Computed values

Q: What does r2SCAN+D3(BJ) give for KLi2SbSe2S2 [Fmm2]?
A: The formation energy per atom is -1.03 eV/atom.

Task: estimate the OFR2 result for C40 tantalum digermanide.
Answer: formation energy per atom -0.21 eV/atom

In experiments on PtPb (P63/mmc), the formation enthalpy is -69 kJ/mol (by direct synthesis calorimetry).
Q: What does RPA give for NiAs-type PtPb (at the r2SCAN geometry)?
A: The formation energy per atom is -0.27 eV/atom.

Q: What does r2SCAN give for LaYScAlO6 [P-1]?
A: The formation energy per atom is -3.70 eV/atom.

Q: What does PET-OMAD-S (machine-learned potential) give for NaLiGaSbS4 [P2/m]?
A: The formation energy per atom is -0.78 eV/atom.

Task: estimate the r2SCAN result for La4Ir11 [P-3m1].
Answer: formation energy per atom -0.55 eV/atom

Task: estimate the r2SCAN result for BaLa3Ag4 [P4/mmm].
Answer: formation energy per atom -0.22 eV/atom

Task: estimate the r2SCAN result for a disordered solid solution of Ge0.5Ru0.5O2 [P4_2/mnm].
Answer: formation energy per atom -1.48 eV/atom

Task: estimate the r2SCAN result for Nb4W3 [Cm].
Answer: formation energy per atom -0.04 eV/atom

Task: estimate the r2SCAN+SOC result for AuGaTe2 [I-42d].
Answer: formation energy per atom -0.25 eV/atom

Task: estimate the r2SCAN result for La5Pt5Au2 [C2/m].
Answer: formation energy per atom -1.11 eV/atom

Task: estimate the PET-OMAD-S (machine-learned potential) result for HfTa4W5 [P4/mmm].
Answer: formation energy per atom -0.02 eV/atom

Q: What does r2SCAN-L give for ordered Mg0.5Zn0.5ZrPt2 [R3m] (ordering with R3m symmetry, 25% of pairs unlike) (remark: doubtful: it includes the strain energy of another functional's geometry)?
A: The formation energy per atom is -0.84 eV/atom.

Q: What does optB88-vdW give for VGe [P2_13]?
A: The formation energy per atom is -0.13 eV/atom.

Q: What does r2SCAN+rVV10 give for Cs2Pm2ZrS6 [C2/m]?
A: The formation energy per atom is -2.06 eV/atom.

Task: estimate the r2SCAN result for NbSTe [Imma].
Answer: formation energy per atom -0.52 eV/atom

Q: What does BEEF-vdW give for perovskite NaOsO3?
A: The formation energy per atom is -1.26 eV/atom.

Q: What does optB86b-vdW give for AsTeSe [Pm]?
A: The formation energy per atom is 0.04 eV/atom.

Q: What does r2SCAN give for Sr3AgF7 [Cmcm]?
A: The formation energy per atom is -3.57 eV/atom.

Q: What does r2SCAN+SOC give for Ag3PtCu2Al2 [Fmmm]?
A: The formation energy per atom is -0.17 eV/atom.

Q: What does r2SCAN give for Ta4VN5 [P-6m2]?
A: The formation energy per atom is -1.30 eV/atom.

As measured, Pb3O2Br2 (Pnma) has a formation enthalpy of -738.06 kJ/mol.
Task: estimate the r2SCAN result for Pb3O2Br2 [Pnma].
Answer: formation energy per atom -1.25 eV/atom

Q: What does r2SCAN give for SrZnIn [P-6m2]?
A: The formation energy per atom is -0.43 eV/atom.

Task: estimate the HSE06 result for Be2PtS3 [P-4m2].
Answer: formation energy per atom -0.99 eV/atom